Simulation summary

With GGA-PBEsol, we obtain for Rh2CdZn3 [Cmmm] an energy of formation of -0.28 eV/atom.

With r²SCAN, we obtain for SrLa2YRu [P4/mmm] an interband ε2 (3 eV) of 13 and an interband ε2 (5 eV) of 3.6.

In the lab, unstrained TaSe2 (P63/mmc) shows a band gap of 0 eV (a metal, no gap). Calculations on 2H-TaSe2 (uniaxial strain ∥ [11-20]: -3%) with HSE06+D3(BJ) yield a theoretical band gap of 0.00 eV.

With r²SCAN, we obtain for rhombohedral B1 Na1 O2 [R-3c] a highest polar longitudinal frequency of 1561 cm-1.

With r²SCAN+rVV10, we obtain for Nd4Sb3 [I-43d] an interband ε2 (3 eV) of 11 and an interband ε2 (5 eV) of 9.9.

Calculations on monoclinic potassium lanthanum plutonium sulfide (K2LaPuS4) [P2/m] with r²SCAN+rVV10 yield a mean Bader charge (K) of 0.81 e, a mean Bader charge (La) of 1.91 e, a mean Bader charge (Pu) of 1.84 e and a mean Bader charge (S) of -1.34 e.

With r²SCAN+rVV10, we obtain for Pt(NH3)4Cl2·4NH3 [P21/c] an electron density of states mass of 0.54 m_e, an effective density of conduction states at 300 K of 1e+19 per cm³, a distance to the next conduction band of 0.27 eV, a hole density of states mass of 21 m_e, an effective density of valence states at 300 K of 2.5e+21 per cm³ and a distance to the next valence band of 0.00 eV.

Calculations on P6/mmm YSi2(11-20) on Im-3m K(110), fit 3 with r²SCAN+rVV10 yield a work of separation of 0.685 J/m², a shortest distance across of 3.25 Å and a contact potential of 1.29 eV.

With r²SCAN with HSE06 band edges, we obtain for a Zn monovacancy in orthorhombic Ba1 O7 Si2 Zn2 [Cmcm] (remark: further charges may be stable) an emission width at 300 K (electron capture at charge -1) of 0.79 eV.

With r²SCAN, we obtain for rhombohedral lithium barium zinc silicide (Li2BaZn2Si2) [R-3m] a mean Bader basin volume (Li) of 3.7 Å³, a mean Bader basin volume (Ba) of 28.2 Å³, a mean Bader basin volume (Zn) of 21.2 Å³ and a mean Bader basin volume (Si) of 31.2 Å³.

Calculations on monoclinic Cd3 S1 Se2 [Cc] with r²SCAN + spin-orbit coupling yield a undoped Seebeck coefficient (600 K) of -722 μV/K and a undoped Seebeck coefficient (900 K) of -471 μV/K.

With r²SCAN+rVV10, we obtain for rhombohedral P2 Se6 Te1 [R3] an elastic constant (C11) of 55.9 GPa, an elastic constant (C12) of 20.3 GPa, an elastic constant (C13) of 5.8 GPa, an elastic constant (C33) of 25.7 GPa, an elastic constant (C44) of 7.8 GPa and an elastic constant (C14) of -0.5 GPa.

As measured, FeSO4 (phase not stated) has a formation enthalpy of -928.4 kJ/mol (298 K). With rVV10, we obtain for FeSO4 [Pnma] an energy of formation of -1.28 eV/atom.

With GFN1-xTB (tight binding), we obtain for Bi2Te3 [P-3m1] (-2% biaxial strain in the (0001) plane) an energy relative to the unstrained cell of 3.954 meV/atom and a mean in-plane stress, positive in tension of -1.081 GPa.

With r²SCAN with HSE06 band edges, we obtain for O-site C in thortveitite-type Zn2P2O7 (on the 2c site with fractional coordinates (0, 0, 0.5)) a unpaired electrons (charge +2) of 0.00, a unpaired electrons (charge +1) of 1, a unpaired electrons (charge 0) of 0.00, a unpaired electrons (charge -1) of 1 and a unpaired electrons (charge -2) of 0.00.

Calculations on a neutral Fe monovacancy in trigonal intermetallic Hf3FeCo2 [P-3m1] (36-atom simulation cell) with r²SCAN yield a density of states within about 0.4 eV of the Fermi level of 0.474 states/eV per atom, a spin polarisation near the Fermi level of 41.18 %, a net spin moment of the cell of 11.42 μB and a largest spin moment on one atom of 1.370 μB.

With HSE, we obtain for monoclinic silver tin fluoride (Ag2SnF8) [C2/m] a sizes of the largest moments within atomic spheres (Ag) of 0.60 μB and a sizes of the largest moments within atomic spheres (F) of 0.18 μB.

With HSE, we obtain for rhombohedral Al3 As6 Ga4 N1 [R3m] an energy of formation of -0.41 eV/atom.

With GGA-PBEsol, we obtain for tetragonal intermetallic Ag2Rh5 [I4/mmm] (uniaxial strain ∥ [001]: +3%) a volume of 14.5 Å³/atom.

With r²SCAN+rVV10, we obtain for trigonal cesium erbium tin iodide (CsErSnI6) [P312] a mean Bader charge (Cs) of 0.84 e, a mean Bader charge (Er) of 1.91 e, a mean Bader charge (Sn) of 1.01 e and a mean Bader charge (I) of -0.63 e.

With GGA-PBEsol, we obtain for tetragonal intermetallic NbPt3 [I4/mmm] ((001) plane strained biaxially by +2.4%) a mean Fermi velocity of 4.474 10⁵ m/s, an energy relative to the unstrained cell of 17.44 meV/atom and a mean in-plane stress, positive in tension of 8.015 GPa.

With r²SCAN, we obtain for tetragonal Gd2 O8 P1 V1 [I-4m2] a nearest neighbours (P–O) of 1.55 Å, a nearest neighbours (V–O) of 1.70 Å and a nearest neighbours (Gd–O) of 2.30 Å.

With r²SCAN, we obtain for orthorhombic vanadium rhodium silicide (V5Rh6Si) [Immm] a resistivity times mean free path along worst axis of 85.7 ×10⁻¹⁶ Ω m².

With rev-vdW-DF2, we obtain for Ti-site Ga in rhombohedral lead zirconium titanium oxide (Pb2ZrTiO6) [R3m] (1-in-4 replacement) (remark: doubtful: it includes the strain energy of another functional's geometry) a substitution energy of 5.88 eV.